## orthorhombic MnUF<sub>7</sub> [Imma, no. 74]
r²SCAN+U results
cell volume per atom: 19 Å³ per atom

## LiZnVO4 [P2_1]
DFT (r2SCAN) results
cell volume per atom: 13 Å³ per atom

## L12 Pt<sub>3</sub>Sn
DFT (PBE) results
cell volume per atom: 17 Å³ per atom
observed: volume = 16.00 Å³/atom (diffraction)

## HgZnSe2 [P3m1]
Stillinger-Weber (force field) results
cell volume per atom: 25 Å³ per atom

## orthorhombic Tl<sub>2</sub>TiO<sub>3</sub> [Pnma, no. 62]
r²SCAN+rVV10 results
cell volume per atom: 18 Å³ per atom

## trigonal ScGaN<sub>2</sub> [P3m1, no. 156], ε<sub>biax</sub> = +1.5% in the (0001) plane
DFT (PBEsol) results
cell volume per atom: 13 Å³ per atom

## orthorhombic Rb<sub>2</sub>TiO<sub>3</sub> [Cmcm, no. 63]
DFT (r2SCAN) results
cell volume per atom: 17 Å³ per atom

## monoclinic BaCaI<sub>4</sub> [C2/m, no. 12]
r²SCAN+rVV10 results
cell volume per atom: 46 Å³ per atom

## monoclinic BaCr<sub>3</sub>O<sub>6</sub> [C2/m, no. 12]
PBE+U results
cell volume per atom: 14 Å³ per atom

## H-phase Ti<sub>2</sub>AlC
PET-OMat-S (machine-learned potential) results
cell volume per atom: 14 Å³ per atom

## rock-salt TaC
DFT (r2SCAN) results
cell volume per atom: 11 Å³ per atom
observed: volume = 11.04 Å³/atom (diffraction)

## nickeline (NiAs) [P63/mmc], at 5 GPa
PET-MAD-S 1.6 (machine-learned potential) results
cell volume per atom: 14 Å³ per atom
observed: NiAs (P63/mmc) at ambient pressure: volume = 14.07 Å³/atom (diffraction)

## Ni6Al5In4 [R3]
DFT (PBE) results
cell volume per atom: 16 Å³ per atom

## cubic SnGe [F-43m, no. 216], ε<sub>biax</sub> = +3% in the (001) plane
DFT (PBEsol) results
cell volume per atom: 29 Å³ per atom

## orthorhombic MgBe<sub>2</sub>H<sub>6</sub> [C222, no. 21]
hybrid DFT (HSE06) results
cell volume per atom: 10 Å³ per atom

## chalcopyrite AgInTe<sub>2</sub>
DFT (PBEsol) results
cell volume per atom: 33 Å³ per atom
observed: volume = 33.02 Å³/atom (diffraction)

## LaTiNbO6 [P3]
DFT (r2SCAN) results
cell volume per atom: 14 Å³ per atom

## monoclinic CsCoMn<sub>2</sub>O<sub>6</sub> [C2/m, no. 12]
r²SCAN+U results
cell volume per atom: 15 Å³ per atom

## orthorhombic NaVO<sub>3</sub> [Ama2, no. 40]
DFT (r2SCAN) results
cell volume per atom: 15 Å³ per atom
observed: NaVO3 (Cc): volume = 13.74 Å³/atom (diffraction)

## cubic CdS [F-43m, no. 216]
PET-OMat-S+D3(BJ) (machine-learned potential) results
cell volume per atom: 25 Å³ per atom
observed: volume = 24.81 Å³/atom (diffraction)

## trigonal RbBe<sub>2</sub>F<sub>5</sub> [P31m, no. 157]
DFT (r2SCAN) results
cell volume per atom: 14 Å³ per atom
observed: RbBe2F5 (P1): volume = 14.31 Å³/atom (diffraction)

## antifluorite Li<sub>2</sub>Te
DFT (PBE) results
cell volume per atom: 23 Å³ per atom
observed: volume = 22.93 Å³/atom (diffraction)

## tetragonal YScNi<sub>2</sub>Bi<sub>2</sub> [P-4m2, no. 115]
DFT (PBEsol) results
cell volume per atom: 21 Å³ per atom

## cubic NaLi<sub>2</sub>Sb [Fm-3m, no. 225]
PET-MAD-S 1.6+D3(BJ) (machine-learned potential) results
cell volume per atom: 19 Å³ per atom